DFT results

Calculations on Pd₄Ag₃ (space group I4/mmm) with r2SCAN yield a lowest ω_opt(Γ) (< 0 if imaginary) of 51.08 cm^-1. With r2SCAN, we obtain for Hf3CoNi2 (space group P4/mmm) a D(E_F) with spin-orbit interaction of 0.59 per eV per atom and a cohesive energy with SOC of 5.70 eV/atom. Calculations on C₁₅H₈ClNO₂ (space group P1̄) with r²SCAN+rVV10 yield an elastic stiffness constant C11 of 21.7 GPa, an elastic stiffness constant C12 of 7.4 GPa, an elastic stiffness constant C13 of 11.3 GPa, an elastic stiffness constant C22 of 18.9 GPa, an elastic stiffness constant C23 of 12.0 GPa and an elastic stiffness constant C33 of 22.4 GPa. With r2SCAN, we obtain for Na₂PbUS₄ (space group P2/m) an electron effective mass of 4.90 m₀. Calculations on Ta2VTe4 (space group C2/m) with r2SCAN yield a magnetic moment of 0.00 μB/atom. Calculations on alpha-P₄S₃ with MS2 yield an average volume per atom of 28.3 Å^3/atom. When it is measured, the volume is 24.29 Å³/atom (diffraction). With r2SCAN, we obtain for Ba2Ag2NiO2Se2 (space group I4/mmm) a Néel temperature T_N of 146 K, a mean-field ordering temperature of 397 K, a Curie–Weiss temperature of -425 K, a width of the magnon spectrum of 119 meV and a spin-wave velocity v_sw (maximum) of 47 km/s. With r²SCAN+rVV10, we obtain for Ag2GaTe3 (space group Cc) a D(E_F) with spin-orbit interaction of 0.44 per eV per atom. With r2SCAN, we obtain for Sc2Fe3Si (space group P63/mmc) a Sc 3d partial density of states at the Fermi level per eV per Sc atom of 0.10, a Fe 3d partial density of states at the Fermi level per eV per Fe atom of 0.24 and a Si 3p partial density of states at the Fermi level per eV per Si atom of 0.079. Calculations on Cs2Se5 (space group C2/m) with r²SCAN+rVV10 yield a 5p-projected electron count per Cs site in the occupied bands of 6.0, an occupied Cs 5p band center relative to the valence band maximum of -8.48 eV, a 4p-projected electron count per Se site in the occupied bands of 4.4 and an occupied Se 4p band center relative to the valence band maximum of -2.70 eV. With LDA, we obtain for Ti₄CoAg₃ (space group P4/mmm) a density of electronic states g(E) within roughly 0.2 eV on either side of the Fermi level of 1.524 states/eV per atom, a maximum site-projected spin moment of 0.000 μ_B and a DOS spin polarization near E_F of 5.77 %. With r2SCAN, we obtain for Cr₂FeB₂ (space group Immm) a magnetic moment of 0.00 μB/atom. With r2SCAN, we obtain for LiSr₃BiO₆ (space group C2/c) a band gap E_g neglecting spin-orbit coupling (r2SCAN) of 2.67 eV. Calculations on GaSeCl (space group Pnnm) with r²SCAN+rVV10 yield a hole DOS mass m_dh of 4.6 m₀, an effective density of states at the valence band edge at 300 K of 2.5e+20 cm^-3 and an energy spacing of the two uppermost valence bands of 0.00 eV. With PBEsol, we obtain for CsRbIn2I4 (space group C2) an orientationally averaged effective hole mass (harmonic average) of 0.550 m₀, a Voigt–Reuss–Hill shear modulus of 2.98 GPa, a VRH Young's modulus of 8.09 GPa, a highest Γ-point phonon frequency of the simulation cell of 93.36 cm^-1, a ΔE_mix vs. C2/c CsInI₂ and C2/c RbInI₂ of 4.802 meV atom⁻¹ and a Poisson's ratio (Voigt–Reuss–Hill average) of 0.359. Calculations on Ti₂CrNiRh₂Al₂ (space group P4̄m2) with r2SCAN yield an average Bader volume per Ti atom of 9.4 Å³, an average Bader volume per Cr atom of 13.9 Å³, an average Bader volume per Ni atom of 15.3 Å³, an average Bader volume per Rh atom of 23.1 Å³ and an average Bader volume per Al atom of 7.4 Å³.